First-principles data

At the r2SCAN level, HfMnAs2 in P-3m1 shows a net spin moment of 1.03 Bohr magnetons per atom.
According to r²SCAN with independent particles and HSE06's gap, where absorption reaches 1 per μm, Ag3PO4 in P-43n (on the r2SCAN structure) (remark: by direct transitions alone, 1.23 eV above the indirect gap) has a calculated optical bandgap of 3.00 eV.
According to r2SCAN, LaY2Si4 in Immm has an average net Bader charge per La atom of 1.34 e, an average net Bader charge per Y atom of 1.53 e and an average net Bader charge per Si atom of -1.10 e.
At the r²SCAN+rVV10 level, β-K2SO4(001)/cubic ErNiSb(110) shows a work of separation W_sep of 0.57 J m-2, a minimum distance across the interface d_min of 2.31 Å and an interfacial dipole energy of -2.54 eV.
According to r²SCAN+U shifted to the HSE06 gap, MnSbO2(PO4) in Pbcn has a zero-frequency electronic refractive index of 1.86, a clamped-ion dielectric permittivity ε(∞) of 3.47, a refractive index at 589 nm of 1.89, a birefringence Δn at long wavelengths of 0.010, a 589 nm birefringence of 0.011 and an Abbe no. of 41.
At the HISS level, Pd6ZnIn5 in C2/m shows an electronic density of states near the Fermi level (within about 0.4 eV) of 0.262 states/eV per atom.
At the r²SCAN+D3(BJ) level, Pt5S3Se5Te2 in P3m1 (-2% isotropic strain within the (0001) plane) shows a lattice parameter along the a axis of 3.656 Å, a c-axis lattice parameter of 27.34 Å, a density of 9.030 g/cm³, a ⟨dNN⟩ of 2.488 Å, a shortest bond length from Pt to its first coordination sphere of 2.423 Å and a largest Pt–ligand distance in the first coordination shell of 2.619 Å.
At the r2SCAN level, N on O's site next to interstitial Cu in monoclinic HfO2 in P21/c (remark: the host may rearrange around N_O–Cu_i(+6); N_O–Cu_i(+6) may not be converged; N_O–Cu_i(+5) may not be converged) shows a (5+/6+) level relative to the valence band maximum of 0.08 eV.
According to r2SCAN, Y2In in P63/mmc (+2.4% axial strain in the [1-100] direction) has a lattice parameter along the a axis of 5.468 Å, a c-axis lattice parameter of 6.765 Å, a density of 5.662 g/cm³, a ⟨dNN⟩ of 3.203 Å, a shortest bond length from Y to its first coordination sphere of 3.114 Å and a largest Y–ligand distance in the first coordination shell of 3.667 Å. As measured, unstrained Y2In (P63/mmc) has a = 5.36, c = 6.765 Å (powder).
At the r²SCAN with HSE06 band edges level, a Si atom occupying a Sb lattice site in BaNbSbO6 in P-31c (remark: further charges may be stable) shows a zero-phonon line for electron capture in charge state 0 of 2.75 eV, a relaxation energy for electron capture in charge state 0 of 1.76 eV, an average phonon energy for electron capture in charge state 0 of 69 meV, a S (Huang–Rhys, lower bound) for e⁻ capture at q = 0 of 25.4, a classical electron capture barrier ΔEb (initial charge 0) of 0.14 eV and a photoluminescence peak energy for radiative recombination of a conduction-band electron with the defect in charge state 0 of 0.99 eV.
At the r²SCAN+rVV10 level, the (1 0 -2) face of Ti2Te3 in P21/m (outermost layer Te, subsurface Te, Ti and Ti) shows a mean tensile surface stress (τ11 + τ22)/2 of 0.2 N/m.
At the r2SCAN level, Zn4InAlO7 in P63/mmc shows a lattice parameter along the a axis of 3.250 Å, a c-axis lattice parameter of 32.82 Å, a density of 5.699 g/cm³, a ⟨dNN⟩ of 1.955 Å, a shortest bond length from Zn to its first coordination sphere of 1.961 Å and a largest Zn–ligand distance in the first coordination shell of 1.986 Å. In experiments on it, a = 3.277, c = 32.72 Å ((1,4)-type).
At the r2SCAN level, PbBPO5 in P3221 shows an electron band mass of 0.81 m₀.
At the LAK level, K2CaMgAs2 in P-4m2 shows a volume of 30.0 A^3/atom.
According to r2SCAN, SrAgIn2 in Cmcm has a C11 of 85.3 GPa, a C12 of 36.4 GPa, a C13 of 39.3 GPa, a C22 of 75.5 GPa, a C23 of 20.0 GPa and a C33 of 81.9 GPa.
According to r2SCAN, Au2CuSn in R3m has a bulk modulus K of 101 GPa.
At the r²SCAN+U shifted to the HSE06 gap level, BaFe3(CO3)4 in R3 shows a zero-frequency electronic refractive index of 1.76, a clamped-ion dielectric permittivity ε(∞) of 3.10, a refractive index at 589 nm of 1.79, a birefringence Δn at long wavelengths of 0.188, a 589 nm birefringence of 0.201 and an Abbe no. of 42.
At the PET-OMAD-S (machine-learned potential) level, VAs in I41md shows an elastic constant C44 of 98.17 GPa, a ν_VRH of 0.247, a longitudinal wave speed cL in a polycrystal of 6.263 km/s, a transverse sound velocity vt of the polycrystalline aggregate of 3.628 km/s and a Debye temperature from elastic constants of 489.9 K.
According to r2SCAN, Ti3Rh12Sn in P4/mmm has a Ti 3d partial density of states at the Fermi level per eV per Ti atom of 0.76, a Rh 4d partial density of states at the Fermi level per eV per Rh atom of 0.72, a Sn 5s partial density of states at the Fermi level per eV per Sn atom of 0.094 and a Sn 5p partial density of states at the Fermi level per eV per Sn atom of 0.22.
According to DD-RSH-CAM, a Si atom occupying a Ga lattice site in Ag2Ga2Te3Se in C2 has a (1−/1+) level relative to the valence band maximum of 1.42 eV and a (1−/1+) level's depth below the conduction band minimum of 0.16 eV.
At the r2SCAN level, LiTiF5 in Immm shows a Ti–F nearest-neighbor distance of 1.84 Å and a Li–F nearest-neighbor distance of 1.85 Å.
At the r²SCAN+U level, TlCuOsO5 in C2/c shows a ρλ figure of merit along the worst transport axis of 182 ×10⁻¹⁶ Ω m².
According to r²SCAN+U, TlFeMo2O8 in P-3m1 has a magnitude of ms(Fe) with SOC of 4.05 μ_B.
According to r2SCAN, Ag3IF2 in C2/m has an iodine electric field gradient (Vzz) of 11.2 ×10²¹ V/m², an electric field gradient asymmetry η at the iodine nucleus of 0.31, an abs(CQ) for I of 186 MHz and a frequency of the uppermost I NQR line of 54.7 MHz.